r2SCAN+U run on Sr2TaVO6 (P21/c) finished: field gradient Vzz (Sr) = -2.16 ×10²¹ V/m², field gradient's asymmetry (Sr) = 0.14, quadrupole coupling size (Sr) = 15.9 MHz, highest NQR line (Sr) = 2.65 MHz, field gradient Vzz (Ta) = -11.9 ×10²¹ V/m², field gradient's asymmetry (Ta) = 0.63
r2SCAN run on CaRhF6 (P312) finished: elastic constant (C11) = 55.6 GPa, elastic constant (C12) = 33.3 GPa, elastic constant (C13) = 43.3 GPa, elastic constant (C33) = 88.9 GPa, elastic constant (C44) = 37.5 GPa, elastic constant (C15) = 13.1 GPa
r2SCAN + SOC run on Sr5Se4S (#139), holes in the valence band finished: highest power factor over relaxation time (300 K) = 5.3 ×10¹⁰ W/(m K² s), highest power factor over relaxation time (600 K) = 13 ×10¹⁰ W/(m K² s), highest power factor over relaxation time (900 K) = 28 ×10¹⁰ W/(m K² s)
HSE06 run on m-ZrO2, substitutional Ga on the Zr site neighboring substitutional Ga on the Zr site (Ga(Zr)–Ga(Zr)) finished: binding energy (positive if they attract) (Ga_Zr(0) + Ga_Zr(0) → Ga_Zr–Ga_Zr(0)) = 1.60 eV
PBEsol run on BaVAs2O8 (C2/m), at 15 GPa finished: volume = 11.7 Å³ per atom [expt.: BaVAs2O8 (P21/c) at ambient pressure: volume = 13.99 Å³/atom (diffraction)]
r2SCAN run on CuPb2P3 (#44) finished: elastic Debye temperature = 241.3 K
r2SCAN run on UCoP2 (#129) finished: states at the Fermi level = 0.60 per eV per atom
LDA run on half-Heusler HfPtGe (F-43m) finished: lowest optical phonon at the zone centre (negative if imaginary) = 176.7 cm⁻¹
r2SCAN run on La2MgAu4Zn3 (#115) finished: plasma frequency = 4.71 eV, rms Fermi velocity = 5.23 ×10⁵ m/s, resistivity times mean free path = 12.3 ×10⁻¹⁶ Ω m², lowest plasma frequency = 3.79 eV, highest plasma frequency = 5.11 eV, resistivity times mean free path along best axis = 10.3 ×10⁻¹⁶ Ω m²
r2SCAN run on Ni3Ga2Te2 (#166) finished: resistivity times mean free path along worst axis = 36.1 ×10⁻¹⁶ Ω m²
PET-OMAD-S (machine-learned potential) run on TiRuAuSn (#119) finished: elastic constant C44 = 50.20 GPa, Poisson's ratio (Hill average) = 0.367, longitudinal speed of sound in a polycrystal = 4.488 km/s, transverse speed of sound in a polycrystal = 2.059 km/s, elastic Debye temperature = 273.1 K
SOGGA run on CuAu-type CuInS2 finished: bulk modulus = 79 GPa [expt.: CuInS2 (chalcopyrite, I-42d): bulk modulus = 71.1 GPa]
HSE06 run on CuAsS2 (#148) finished: calculated band gap = 1.78 eV
HSE06 run on B-Ta2O5 (#15), substitutional Gd on the Ta site (Gd(Ta)) (remark: further charges may be stable) finished: zero phonon line (electron capture at charge -1) = 3.52 eV, relaxation energy (electron capture at charge -1) = 1.61 eV, mean phonon energy (electron capture at charge -1) = 51 meV, lower bound on the Huang Rhys factor (electron capture at charge -1) = 31.3, classical barrier to nonradiative capture (electron capture at charge -1) = 0.57 eV, emission peak if radiative (electron capture at charge -1) = 1.91 eV
r2SCAN run on GaVS2 (#187) finished: permittivity at 633 nm (ε1) = 3.7, permittivity at 633 nm (ε2) = 18
r2SCAN+rVV10 run on Na2RaSnS4 (I-42m) finished: energy above hull = 0.0 meV/atom, cohesive energy = 3.85 eV/atom, density = 3.99 g/cm³, formation energy with spin-orbit coupling = -1.384 eV/atom
r2SCAN run on MnO3 (#167) finished: calculated band gap = 0.00 eV
mBEEF run on L12 PtPd3 finished: density of states within about 0.4 eV of the Fermi level = 1.494 states/eV per atom
r2SCAN run on BaZnSnF6 (P3) finished: gap slope with pressure = -9.7 meV/GPa, calculated gap slope with log volume = 0.46 eV, calculated least direct gap slope with log volume = -0.37 eV, hydrostatic bulk modulus = 47.5 GPa
HISS+SOC run on Ba6RuPtPd8Au8 (#3) (remark: doubtful: it includes the strain energy of another functional's geometry) finished: energy of mixing from Ba3PtPd4Au4 and Ba3RuPd4Au4 in the P2 structure = -2.841 meV/atom
r2SCAN run on Gd2ZrO5 (#63) finished: lead of the best altermagnetic order over the best other = -3.6 meV per magnetic atom
r2SCAN run on wurtzite MgTe finished: lowest optical phonon at the zone centre (negative if imaginary) = 41.86 cm⁻¹, mean lattice thermal conductivity at 300 K = 16.65 W/(m K), lattice thermal conductivity across the c axis at 300 K = 15.70 W/(m K), lattice thermal conductivity along the c axis at 300 K = 18.55 W/(m K), mean lattice thermal conductivity at 300 K with a single isotope of each element = 17.62 W/(m K)
r2SCAN run on Mg3Zr (#129) finished: absorption of a small sphere in water (400 to 700 nm) = 11 μm²/μm³, absorption of a small sphere in water (700 to 1350 nm) = 2.1 μm²/μm³
r2SCAN run on Y4Mo2Ga3C3 (#15) finished: mean Bader basin volume (Y) = 15.0 Å³, mean Bader basin volume (Mo) = 15.9 Å³, mean Bader basin volume (Ga) = 24.2 Å³, mean Bader basin volume (C) = 14.6 Å³